r2SCAN+SOC gives BaLaAuTe2S (Cmcm, #63) (remark: The undoped crystal's own electrons and holes change the coefficient by 10 μV/K or more up to 10¹⁸ per cm³ at 900 K, and the second set's often at heavier doping and lower temperature too. Those values hang on the gap, and on giving electrons and holes the same relaxation time. r2SCAN usually makes a gap too narrow) an intrinsic carrier concentration at 600 K of 1.9e+15 cm⁻³ and an intrinsic carrier concentration at 900 K of 1.3e+17 cm⁻³.

r2SCAN predicts that CoPt7 (Fm-3m) has an ε2^inter(3 eV) of 11 and an ε2^inter(5 eV) of 4.9.

r2SCAN+rVV10+SOC gives Cd3Zn6Se3AsTe5 (Cm, #8) (far pair) (remark: doubtful: it includes the strain energy of another functional's geometry) an E_int of the pair (< 0 for attraction) of 0.021 eV.

optB88-vdW predicts that cuprous hydride (CuH) (P6_3mc, #186) has an average volume per atom of 8.2 Å³/atom. Experimentally, it has a volume of 8.36 Å³/atom (diffraction).

N12 gives SrMgAg2Au3 (C2, #5) (on the lattice of CaMgAg2Au3) a calculated bandgap energy of 0.00 eV.

r2SCAN+rVV10 gives a (05-54)-oriented RbPbAt3 surface (R3c, #161) a surface energy σ of 0.20 J m-2.

r2SCAN with HSE06 band edges gives S on F's site in LiHo3Ge2O8F2 (C2/c) (in the growth that favours it most) (remark: further charges may be stable) an E_f(q = +3, EF = E_VBM) of -4.74 eV, an E_f(q = +2, EF = E_VBM) of -2.02 eV, an E_f(q = 0, EF = E_VBM) of 2.56 eV and an E_f(q = -1, EF = E_VBM) of 5.21 eV.

r2SCAN+rVV10 gives a film of tetragonal LaOCl(001) on tetragonal PdSe(001) an interface separation energy of 0.378 J m-2, a minimum distance across the interface d_min of 2.55 Å and an interfacial dipole shift of -0.599 eV.

r2SCAN predicts that Cu3Au2Zn3 (Pmmm, #47) has a bulk modulus of 141 GPa.

rVV10 gives C12H6S6 (C2/c) an effective mass of electrons of 2.70 mₑ.

PBEsol predicts that a (010)-cut slab of AlCu (about 8 Å thick (on the ordered crystal's own axes), with Ti for the outermost Al) has a vacuum work function of 4.53 eV.

HSE06+SOC gives electrons in ZnBeS2 (Pmn21) a maximum power factor per unit relaxation time (PF/τ) at 300 K of 6.5 ×10¹⁰ W/(m K² s), a maximum power factor per unit relaxation time (PF/τ) at 600 K of 21 ×10¹⁰ W/(m K² s) and a maximum power factor per unit relaxation time (PF/τ) at 900 K of 41 ×10¹⁰ W/(m K² s).